At the HSE06 hybrid DFT level, Ti₂MoAu in No. 123 shows a DOS within ~0.2 eV of E_F of 0.618 states/eV per atom, a Fermi velocity averaged over the Fermi surface of 4.007 10⁵ m/s, a single-crystal elastic constant C11 of 280.2 GPa, a single-crystal elastic constant C12 of 132.1 GPa, a single-crystal elastic constant C13 of 119.0 GPa and a single-crystal elastic constant C33 of 241.5 GPa.

According to r2SCAN meta-GGA, CuTaO₃ in No. 148 has a theoretical smallest direct band-gap energy E_g,dir of 1.68 eV and a theoretical band gap including spin-orbit coupling of 1.63 eV. When CuTaO3 (R-3c) is measured, the band gap is 2.23 eV (powder, diffuse reflectance).

According to r2SCAN meta-GGA, Ba3IrIn3 in C2/m has a n(In 5p) per atom summed over filled states of 2.5 and an occupied In 5p band center relative to the Fermi level of -1.69 eV.

According to HSE06 hybrid DFT, the (100) surface of Hg3Te2Br2 in I213 (ending in half a plane of Br over half a plane of Hg, half a plane of Br and Hg, from the bulk band edges) has an E_vac − E_VBM of 7.00 eV.